DFT results

Calculations on rhombohedral NiS with PBE+D3 (remark: D3 may have made this false) yield a volume of 13.4 Å³/atom. Experimentally, it has a volume of 14.02 Å³/atom (diffraction). With r²SCAN, we obtain for Ta2NbW3C4 in Pm a longitudinal speed of sound in a polycrystal of 5.926 km/s, a transverse speed of sound in a polycrystal of 3.134 km/s and an elastic Debye temperature of 453.9 K. With r²SCAN + SOC, we obtain for p-type transport in orthorhombic Sr2La2O5 in Cmce a highest power factor over relaxation time (300 K) of 11 ×10¹⁰ W/(m K² s), a highest power factor over relaxation time (600 K) of 22 ×10¹⁰ W/(m K² s) and a highest power factor over relaxation time (900 K) of 25 ×10¹⁰ W/(m K² s). With r²SCAN+rVV10, we obtain for an orthorhombic ZrSe2S(201) slab in Pnma a surface energy of 0.33 J/m2. Calculations on monoclinic TiSn2Se6 in C2/m (-3.6% uniaxial strain along [010]) with rVV10 yield a density of states within about 0.2 eV of the Fermi level of 0.363 states/eV per atom, an energy relative to the unstrained cell of 5.995 meV/atom and a uniaxial stress, positive in tension of -2.105 GPa. With r²SCAN, we obtain for hexagonal ZrNiGa in P-62m a mean Bader charge (Zr) of 1.56 e, a mean Bader charge (Ni) of -1.18 e and a mean Bader charge (Ga) of -0.38 e. Calculations on monoclinic SrAgO2 in C2/m with r²SCAN+D4 (remark: doubtful) yield a static dielectric constant of 17.6. Calculations on orthorhombic ZnAlGe2As4 in Fmm2 with r²SCAN yield a nearest neighbours (Zn–As) of 2.44 Å, a nearest neighbours (Al–As) of 2.45 Å and a nearest neighbours (Ge–As) of 2.48 Å. With r²SCAN, we obtain for Ta6Mo5Fe in Immm an elastic constant (C11) of 345 GPa, an elastic constant (C12) of 144 GPa, an elastic constant (C13) of 193 GPa, an elastic constant (C22) of 387 GPa, an elastic constant (C23) of 144 GPa and an elastic constant (C33) of 347 GPa. With r²SCAN, we obtain for MgCdAs4 in Pc a shear modulus of 21 GPa and a Young's modulus of 55 GPa. With r²SCAN, we obtain for trigonal YbZn2As2 in P-3m1 a field gradient Vzz (Zn) of 0.52 ×10²¹ V/m², a field gradient's asymmetry (Zn) of 0.00, a quadrupole coupling size (Zn) of 1.54 MHz, a highest NQR line (Zn) of 0.463 MHz, a field gradient Vzz (As) of -2.01 ×10²¹ V/m² and a field gradient's asymmetry (As) of 0.00. With RS-DDH, we obtain for TiSn3S6Se2 in C2 a calculated widest gap near the Fermi level of 0.906 eV and a calculated gap between filled and empty levels of 0.906 eV. With r²SCAN, we obtain for monoclinic Gd4BCl5 in C2/m a Neel temperature of 135 K, a mean field temperature of 243 K, a Curie Weiss temperature of 153 K, a magnon bandwidth of 28 meV and a fastest magnon speed of 2.8 km/s. Calculations on tetragonal KNa2PO4 in I-42m with GGA-PBEsol yield a volume of 13.9 Å³/atom. Calculations on monoclinic LaYO2(O2) in Cm with r²SCAN yield an elastic constant (C44) of 67.3 GPa, an elastic constant (C55) of 79.4 GPa, an elastic constant (C66) of 63.9 GPa, an elastic constant (C15) of -14.3 GPa, an elastic constant (C25) of 9.9 GPa and an elastic constant (C35) of 21.4 GPa. With r²SCAN, we obtain for tetragonal SrRhZn3 in P4/nmm a permittivity at 633 nm (ε1) of -3.4 and a permittivity at 633 nm (ε2) of 23. With r²SCAN+U, we obtain for orthorhombic Cs2Np2O7 in Pbam an energy above hull of 6 meV/atom and a density of 6.66 g/cm³. With r²SCAN, we obtain for amorphous aluminum zinc tin oxide (Zn/(Al+Zn+Sn) = 0.34, Sn/(Al+Zn+Sn) = 0.27) (remark: a learned potential made the glass) a static dielectric constant of 11.813. With HSE, we obtain for cubic ZrN a formation energy of -1.85 eV/atom. When it is measured, the formation enthalpy is -365.5 kJ/mol, or -1.894 eV/atom (298 K). With HSEsol, we obtain for CoNb2O6 in Pbcn a spin moment of Co of 2.60 μB. Calculations on 6H-Ba3InIr2O9 with r²SCAN yield a mean Bader charge (Ba) of 1.61 e, a mean Bader charge (In) of 2.05 e, a mean Bader charge (Ir) of 1.81 e and a mean Bader charge (O) of -1.17 e. With GGA-PBEsol, we obtain for orthorhombic ordered CaAl0.5Ga3.5 in C222 a density of 5.047 g/cm³, a mean distance to the nearest neighbour of 2.660 Å, a lattice constant a of 6.053 Å, a lattice constant b of 10.69 Å, a lattice constant c of 6.053 Å and a mean distance from Al to its 4 nearest neighbours of 2.582 Å. Calculations on a trigonal Sr24Hf5SbO36(11-20) slab in P-3 with r²SCAN yield a surface ionization energy of 1.91 eV. With r²SCAN+rVV10, we obtain for tetragonal RbK2CdBr5 in I4/mcm a nearest neighbours (Cd–Br) of 2.58 Å, a nearest neighbours (K–Br) of 3.21 Å and a nearest neighbours (Rb–Br) of 3.69 Å.